ZrAl3 (Pmmn) | r2SCAN meta-GGA | Zr 4d contribution to N(E$_F$) in states per eV per Zr atom: 0.70 | Al 3p contribution to N(E$_F$) in states per eV per Al atom: 0.13
Rb$_2$AsS$_3$ (C2/m) | r2SCAN meta-GGA | D$_{calc}$: 2.74 g/cm^3 | energy relative to competing phases: 35 meV atom⁻¹ | cohesive energy: 3.14 eV/atom
strontium thiogallate (I422) | r2SCAN meta-GGA | shear modulus: 24.4 GPa | elastic modulus (E): 60.5 GPa | Poisson's ratio: 0.24 | D$_{calc}$: 3.54 g/cm^3 | K: 37.3 GPa | universal anisotropy index A^U: 0.58
GeSiSe$_3$ (P$\bar{3}$1m) | r2SCAN+rVV10 | electronic density of states at the Fermi level N(E$_F$): 0.45 per eV per atom
Ba$_2$CuO$_3$ (Immm), +3.6% biaxial strain in the (001) plane | DFT (PBEsol) | volume: 17.3 Å^3/atom
Ba$_2$Pd$_3$Sn$_4$Bi (P$\bar{4}$m2) | r2SCAN meta-GGA | bare Drude plasma energy: 3.54 eV | minimum Drude plasma frequency over polarization directions: 2.32 eV | lowest volume plasmon energy E$_p$: 11.36 eV | localized surface plasmon resonance quality factor −ε$_1$/ε$_2$ at 633 nm: 0.26 | solar absorptivity of the opaque material: 42 % | visible light transmittance of a 10 nm film: 33 %
BaLaAgTe$_2$S (Cmcm) | r2SCAN+rVV10 | maximum phonon wavenumber: 246 cm-1 | arithmetic mean of the phonon frequencies: 110 cm-1 | Debye temperature Θ$_D$ based on the mean phonon frequency ⟨ω⟩: 212 K | widest phononic band gap: 35 cm-1 | zero-point vibrational energy: 20.5 meV atom⁻¹ | c$_V$(298 K): 0.217 J/g·K
Ba3InIr2O9 (P63/mmc) | r2SCAN meta-GGA | Néel temperature T$_N$: 20 K | mean-field estimate of the ordering temperature: 38 K | magnon bandwidth: 86 meV
Cd$_2$SnSiP$_4$ (I$\bar{4}$), V$_{\mathrm{Sn}}$ defect, in the growth that favours it most | r2SCAN with HSE06 band edges (remark: further charges may be stable) | defect formation energy ΔH$_D$,q (q = -3, E$_F$ = E$_V$): 7.39 eV | defect formation energy ΔH$_D$,q (q = -4, E$_F$ = E$_V$): 9.07 eV
hexagonal Mn$_3$Ge (P6$_3$/mmc), at 300 K | r2SCAN meta-GGA | third-order force as a percentage of the second-order force for classical thermal displacements: 16 | percent of heat-carrying phonon scattering due to four-phonon processes: 12 | percentage of lattice thermal conductivity from wave-like tunnelling: 6
Ta$_6$NbRu (I4/mmm) | r2SCAN meta-GGA | volume: 17.3 Å^3/atom
LiTa$_3$O$_8$ (C2/c), Ta$_{\mathrm{Li}}$ defect | r2SCAN with HSE06 band edges (remark: further charges may be stable) | emission linewidth at 300 K for hole capture by the +3 charge state: 0.57 eV
YBi$_2$InO$_6$ (P2$_1$/c) | r2SCAN shifted to the HSE06 gap | long-wavelength refractive index: 2.27 | clamped-ion dielectric permittivity ε(∞): 5.15 | real refractive index (589 nm): 2.35 | zero-frequency electronic birefringence Δn(0): 0.055 | refractive-index anisotropy at 589 nm: 0.059 | constringence: 21
La$_6$RuBr$_{10}$ (P$\bar{1}$) | r2SCAN+rVV10 | mean Bader charge on lanthanum atoms: 1.63 e | mean Bader charge on ruthenium atoms: -2.36 e | mean Bader charge on bromine atoms: -0.74 e
wurtzite GaN (P63mc), Fe on Ga's site next to a vacancy of Ga | HSE06 hybrid DFT (remark: another spin is within 0.1 eV) | spin magnetic moment in the +1 charge state: 3 Bohr magnetons | spin magnetic moment in the 0 charge state: 2 Bohr magnetons | spin magnetic moment in the -1 charge state: 3 Bohr magnetons | spin magnetic moment in the -2 charge state: 6 Bohr magnetons
Cu$_2$NiF$_9$ (C2) | r2SCAN+U | stiffness matrix element C$_{46}$: -24.5 GPa
diamond cubic silicon (Fd$\bar{3}$m), Mg$_{\mathrm{i}}$ defect, in the growth that favours it most | r2SCAN with HSE06 band edges (remark: further charges may be stable) | defect formation energy ΔH$_D$,q (q = +2, E$_F$ = E$_V$): 1.01 eV | defect formation energy ΔH$_D$,q (q = +1, E$_F$ = E$_V$): 2.05 eV | defect formation energy ΔH$_D$,q (q = 0, E$_F$ = E$_V$): 3.17 eV
CaAg$_6$Sn$_2$ (P4/mmm), on the lattice of SrAg6Sn2 | r2SCAN meta-GGA | electronic density of states near the Fermi level (within about 0.2 eV): 0.284 states/eV per atom
In$_5$I$_6$ (C2/m) | r2SCAN+rVV10 | ⟨V$_{Bader}$⟩(In): 28.9 Å³ | ⟨V$_{Bader}$⟩(I): 48.5 Å³
Ca$_2$In$_5$Sn (Pbam) | r2SCAN meta-GGA | calculated E$_g$: 0.00 eV
CaPd$_3$B (P4mm) | HSE06 hybrid DFT (remark: without LO-TO splitting) | maximum zone-center phonon frequency (no LO-TO splitting): 481 cm-1
Ti$_2$AgC (P6$_3$/mmc) | r2SCAN meta-GGA | plasma energy ħω_p: 3.01 eV | RMS Fermi velocity: 2.81 ×10⁵ m/s | product of resistivity and mean free path: 17.0 ×10⁻¹⁶ Ω m² | lowest Drude plasma frequency: 2.51 eV | highest plasma frequency ω$_p$ in any direction: 3.22 eV | ρλ along the most favorable axis: 14.8 ×10⁻¹⁶ Ω m²
CaAgSn (Pnma), start: r²SCAN | G0W0@r2SCAN | inelastic lifetime τ of 2 eV electrons in the G0W0 approximation: 9.0 fs | λ$_{IMFP}$ of electrons at an energy of 2 eV (G0W0): 3.6 nm | G0W0 quasiparticle lifetime of holes 2 eV below the Fermi level: 3.0 fs | inelastic mean free path (IMFP) of 2 eV holes from G₀W₀: 2.0 nm | λ$_{IMFP}$ of electrons at an energy of 5 eV (G0W0): 0.53 nm
CuHf6O13 (P-1) | r2SCAN meta-GGA | D$_{calc}$: 9.68 g/cm^3 | cohesive energy: 7.41 eV/atom
Li$_3$RuO$_4$ (P2/c) | r2SCAN meta-GGA | effective mass of holes at 15° to the c-axis: 5.6 mₑ | valence-band hole effective mass at an angle of 15° to the reciprocal axis a*: 8.2 mₑ | b-axis hole mass m$_h$,b: 26 mₑ
beta-uranium(VI) oxide | MS2 | calculated smallest valence-to-conduction band separation at the same k-point: 1.62 eV [measured: band gap = 2.17 eV (experimental value quoted from Idriss)]
F$\bar{4}$3m InP(110) with a P$\bar{4}$m2 AlInP$_2$(100) [zincblende (110)] overlayer | r2SCAN+rVV10 | ideal work of separation: 1.94 J m-2 | shortest interatomic distance across the interface: 2.38 Å | interfacial dipole: 0.147 eV
RbCeScSe5 (Cmcm) | r2SCAN+rVV10 | volume: 27.5 Å^3/atom
In$_2$GeSe (I$\bar{4}$2d), Ge$_{\mathrm{In}}$ defect | HSE06 hybrid DFT | (+1/0) donor level above the valence band: 0.49 eV | (+1/0) donor level below the conduction band: 0.00 eV
NaCl-type barium selenide, on the r2SCAN+rVV10 structure | G0W0 and the Bethe-Salpeter equation, for the lowest exciton, which may be dark or indirect (remark: estimated for the indirect exciton, with the direct one at 3.56 eV) | calculated optical gap: 3.35 eV [measured: band gap = 3.42 eV (NaCl type, single crystal, 2 K, indirect, X conduction band to Gamma valence band)]
DyFe4Te4 (Cmmm) | r2SCAN meta-GGA | formation enthalpy: -0.29 eV/atom
a-Ge$_{0.36}$Se$_{0.25}$As$_{0.2}$Te$_{0.19}$ | r2SCAN+rVV10 (remark: a learned potential made the glass; its conductivities tend to be high) | minimum thermal conductivity at 300 K (Cahill-Pohl model): 0.32 W m-1 K-1 | high-temperature minimum thermal conductivity (Cahill model): 0.33 W m-1 K-1 | longitudinal sound velocity: 2.64 km s⁻¹ | transverse sound speed c$_T$: 1.47 km s⁻¹